Simulation summary

| compound | symmetry | case | measured | method | remark | result |
|---|---|---|---|---|---|---|
| Y<sub>3</sub>AgIn<sub>3</sub>Ge<sub>2</sub> | P-62m, #189 | - | - | DFT-r2SCAN | - | unscreened plasma energy of free electrons 3.28 eV; least unscreened plasma energy over polarisations 3.11 eV; lowest plasmon 13.36 eV; sunlight absorbed by an opaque piece 43 %; daylight through a 10 nm film 19 %; width of hyperbolic range 0.00 eV |
| C14H11DyN2O11 | P-1, No. 2 | - | - | DFT-HSE06 | 4f levels left out | computed band gap 3.8 eV |
| C<sub>7</sub>H<sub>6</sub>CuIN<sub>4</sub> | C2, #5 | p-type conduction | - | HSE06 + spin-orbit coupling | The holes are so heavy that they may hop rather than move in bands, which the calculation assumes | highest power factor over relaxation time (300 K) 3.2 ×10¹⁰ W/(m K² s); highest power factor over relaxation time (600 K) 3.2 ×10¹⁰ W/(m K² s); highest power factor over relaxation time (900 K) 3.3 ×10¹⁰ W/(m K² s) |
| KCuHgF<sub>6</sub> | P312, #149 | - | - | DFT-r2SCAN | - | computed least direct gap 1.98 eV; computed band gap with spin-orbit coupling 1.73 eV |
| indium monoantimonide-I | - | migration of the indium interstitial, ion charge: 3, path: the easiest | - | r²SCAN+rVV10 on a learned potential's paths | - | migration barrier 0.65 eV |
| Li<sub>3</sub>Tm<sub>4</sub>Te<sub>8</sub> | P-3m1, #164 | - | - | r²SCAN+rVV10 | - | volume 29 Å³ per atom |
| CdGeP2 | R3m | - | CdGeP2 (I-42d): volume = 22.15 Å³/atom (diffraction) | DFT-r2SCAN | - | volume 23 Å³ per atom |
| Pb2ZrTiO6 | R3m | N on O's site, site 9b at 0.18 0.82 0.8 | - | r²SCAN with HSE06 band edges | - | zero phonon line (electron capture at charge 0) 2.84 eV; relaxation energy (electron capture at charge 0) 1.00 eV; mean phonon energy (electron capture at charge 0) 47 meV; classical barrier to nonradiative capture (electron capture at charge 0) 0.85 eV; emission peak if radiative (electron capture at charge 0) 1.84 eV; emission width at 300 K (electron capture at charge 0) 0.60 eV |